Simulation summary

* strontium dioxide in Immm: HSE06+BSE E_b^exc of the direct-exciton ground state 2.053 eV
* Tl₃TaS₄ in I4̄3m: DFT-r2SCAN formation energy from the elements -0.8 eV per atom
* TiIrGe in P-6m2: DFT-HSE06 (remark: without LO-TO splitting) highest optical phonon frequency at Γ 266 cm-1
* MnNi₆Zn in P4/mmm: SevenNet-l3i5 (machine-learned potential) atomic volume 11 Å^3/atom
* amorphous Hf42Zr39Al19 oxide: r2SCAN with HSE06's shift (remark: a learned potential made the glass) computed Tauc optical gap 5.287 eV, optical constant n at 633 nm 2.084
* barium niobium gallium silicate in P321: DFT-r2SCAN niobium 4d occupation number per atom 2.5, normalized first moment of the occupied Nb 4d projected density of states about the VBM -3.12 eV, silicon 3p occupation number per atom 0.9, normalized first moment of the occupied Si 3p projected density of states about the VBM -3.60 eV, oxygen 2p occupation number per atom 5.1, normalized first moment of the occupied O 2p projected density of states about the VBM -1.93 eV
* BaBi₂B₄O₁₀ in P2₁/c, O-site vacancy, site 4e at 0.44 0.12 0.41: r2SCAN with HSE06 band edges (remark: further charges may be stable) double donor level (+2/+1) above E_v 2.63 eV, double donor level (+2/+1) below E_c 2.07 eV, donor level (+1/0) above E_v 2.80 eV, donor level (+1/0) below E_c 1.90 eV
* La₃Ni₄Al₄ in I4̄3m: DFT-r2SCAN magnitude of the Ni quadrupole coupling constant 2.19 MHz, highest zero-field quadrupole resonance frequency of the Ni nuclei 1.10 MHz, V_zz at the Al nucleus -3.26 ×10²¹ V/m², electric field gradient asymmetry η at the aluminum nucleus 0.00, magnitude of the Al quadrupole coupling constant 11.6 MHz, highest zero-field quadrupole resonance frequency of the Al nuclei 3.47 MHz
* BaSr₂Mg₂ in P4/mbm: DFT-r2SCAN C11 25.8 GPa, C12 8.3 GPa, C13 14.4 GPa, C33 18.2 GPa, C44 13.4 GPa, C66 8.5 GPa
* chalcopyrite silver gallium disulfide in I4̄2d: optB88-vdW atomic volume 22 Å^3/atom [experiment: volume = 21.15 Å³/atom (diffraction)]
* Y₂AgZn₂ in C2/m: DFT-r2SCAN (remark: metallic, and in good metals electrons carry most of the heat) Pugh's ratio B/G 2.71, longitudinal speed of sound 4.09 km s⁻¹, transverse sound velocity 2.04 km s⁻¹, average speed of sound 2.28 km s⁻¹, Debye temperature θ_D 243 K, minimum lattice thermal conductivity κ_min 0.58 W/(m·K)
* CrRhPd₂ in P4/mmm: DFT-r2SCAN average Bader volume of Cr 10.3 Å3, average Bader volume of Rh 15.9 Å3, average Bader volume of Pd 15.6 Å3
* CsNaCeO₃ in P2₁/m: DFT-r2SCAN distance to the convex hull 60 meV per atom, E_coh 4.91 eV per atom, crystallographic density D_x 4.68 g/cm3
* BaFeSi₄O₁₀ in P4/nmm: r2SCAN+U V_zz at the Si nucleus -3.25 ×10²¹ V/m², electric field gradient asymmetry η at the silicon nucleus 0.13
* Ba₅Nd₈Mn₄O₂₁ in I4/m: r2SCAN+U atomic volume 16 Å^3/atom [experiment: volume = 15.57 Å³/atom (diffraction)]
* Ba4Ga2O7 in P21/c, interstitial Ga: r2SCAN with HSE06 band edges no. of unpaired e⁻ (charge +3) 0.00, no. of unpaired e⁻ (charge +1) 0.00, no. of unpaired e⁻ (charge -1) 0.00, no. of unpaired e⁻ (charge -2) 1, no. of unpaired e⁻ (charge -3) 0.00